Computed values

When the Ti-Ru-Rh compound Ti₄RuRh₃ (space group P4/mmm) is calculated with DFT-r2SCAN, the E_f is -0.79 eV atom⁻¹. When the silver aluminum telluride AgAl₅Te₈ (space group P-42m) is calculated with r²SCAN+rVV10, the root-mean-square displacement of Ag along one axis at 0 K is 0.052 Å, the root-mean-square displacement of Al along one axis at 0 K is 0.055 Å and the root-mean-square displacement of Te along one axis at 0 K is 0.042 Å. When Rb₂TeO₄ (space group I4/mmm) is calculated with r²SCAN+rVV10 (remark: doubtful: it includes the strain energy of another functional's geometry), the E_f is -1.61 eV atom⁻¹. When interstitial H (Hᵢ) in orthorhombic perovskite CaZrS₃ (in the growth that favours it most) is calculated with r²SCAN with HSE06 band edges, the E_form at the VBM (q = +1) is -0.30 eV and the E_form at the VBM (q = -1) is 3.54 eV. We ran DFT-r2SCAN on Ca2MgNAs (space group P4/mmm) and found that its frequency of the lowest Γ-point optical mode (negative values denote imaginary frequencies) is 39.00 cm^-1. We ran r²SCAN+rVV10 on K₃Ta₂BS₁₁ (space group Cc) and found that its calculated smallest direct band-gap energy Eg,dir is 2.13 eV and its calculated Eg^SOC is 2.07 eV. We ran DFT-r2SCAN on the Fe-Co-Pt compound Fe₄CoPt₃ (space group I4/mmm) and found that its Js is 1.68 T and its spin polarization of the density of states at the Fermi level is -71 %. When the thallium iron chloride TlFeCl₃ (space group C2/m) is calculated with r²SCAN+U+rVV10, the closest Fe–Cl contact distance is 2.27 Å and the closest Tl–Cl contact distance is 3.21 Å. We ran r²SCAN+rVV10 on a CaI₂(0001) (P-3m1)/Mg₃Sb₂(0001) (P-3m1) stack and found that its work of separation W_sep is 0.240 J m⁻², its minimum distance across the interface d_min is 3.23 Å and its interface dipole (ID) is -0.704 eV. We ran DFT-HSE06 on ZrUS2Se2 (space group Pmn21) and found that its total magnetic moment per atom is 0.33 μB/atom. We ran DFT-HSE06 on the (110) face of orthorhombic WP (4.2 Å film) and found that its electronic density of states near the Fermi level (within about 0.2 eV) is 0.342 states/eV per atom. When the Pd-Au compound Pd₈Au (space group I4/mmm) is calculated with DFT-r2SCAN, the Js is 0.21 T and the spin polarization of the density of states at the Fermi level is -53 %. When cubic diamond (C) (on the r2SCAN structure) is calculated with RPA, the bulk modulus is 453 GPa. Measurements on it find a bulk modulus of 442 GPa (diamond, ultrasonic measurement). We ran DFT-r2SCAN on a random solid solution of Ag₁.₅Ni₁.₅Pt (space group Pm-3m) and found that its mean absolute spin magnetic moment within Ni atomic spheres is 0.94 μ_B and its mean absolute spin magnetic moment within Pt atomic spheres is 0.18 μ_B. When Hf3MnCo8 (space group R3m) is calculated with DFT-r2SCAN, the bulk resistivity times mean free path along the axis where the product is largest is 17.2 ×10⁻¹⁶ Ω m² and the current spin polarisation P is 25 %. We ran DFT-HSE06 on the lanthanum molybdenum oxide LaMo₂O₆ (space group P2₁) and found that its max abs(m) in Mo atomic spheres is 1.02 μ_B. We ran DFT (LDA) on the magnesium yttrium scandium nitride MgY₂ScN (space group P4/mmm) and found that its frequency of the lowest Γ-point optical mode (negative values denote imaginary frequencies) is 115.2 cm^-1. We ran DFT-r2SCAN on Sr6PtAu5 (space group Cmmm) and found that its interband ε2 at 0.5 eV is 6.5, its interband ε2 at 0.75 eV is 4.3, its interband ε2 at 1 eV is 3.6, its interband ε2 at 1.25 eV is 3.5, its interband ε2 at 1.5 eV is 3.7 and its interband ε2 at 2 eV is 5.1. When Sc2SbS (space group P-6m2) is calculated with DFT-r2SCAN, the phonon contribution to the basal-plane electrical resistivity at 300 K is 30.58 μΩ·cm, the phonon-limited electrical resistivity ρc at 300 K is 38.42 μΩ·cm, the electron-phonon coupling constant λ is 0.254 and the conduction-electron mean free path at 300 K is 6.574 nm. We ran DFT-r2SCAN on the Cu-In-Sn compound Cu₄InSn (space group F-43m) and found that its calculated energy band gap is 0.00 eV. We ran DFT-r2SCAN on AgPtAuO4 (space group Imma) and found that its Ag 4d projected DOS at the Fermi level (states/eV per Ag atom) is 0.15, its Pt 5d projected DOS at the Fermi level (states/eV per Pt atom) is 0.27, its Au 5d projected DOS at the Fermi level (states/eV per Au atom) is 0.45 and its O 2p projected DOS at the Fermi level (states/eV per O atom) is 0.25. We ran r²SCAN+rVV10 on CsK₂At₃ (space group P-3m1) and found that its E_f is -1.51 eV atom⁻¹. When Yb2P2O7 (space group C2/m) is calculated with r²SCAN + SOC, the r2SCAN band gap with spin-orbit coupling is 0.00 eV. When AgNiF5 (space group C2/c) is calculated with DFT-HSE06, the ε∞ is 4.32, the index of refraction (n) is 2.08, the refractive index anisotropy (Δn) is 0.969, the sub-bandgap reflectance is 0.123 and the electronic polarizability is 11.6 Å³ per formula unit.